Crystal	Symmetry	Theory	Volume [Å³ per atom]	expt.
VF3	R-3c	r²SCAN+U	12.6	volume = 12.95 Å³/atom (diffraction)
NbRh5Pt6	Immm	DFT (r2SCAN)	14.8	-
LuTe	P-6m2	DFT (r2SCAN)	27.6	LuTe (Fm-3m): volume = 26.48 Å³/atom (diffraction)
Ba2Al2O5	P4/mmm	SevenNet-0 (machine-learned potential)	13.8	-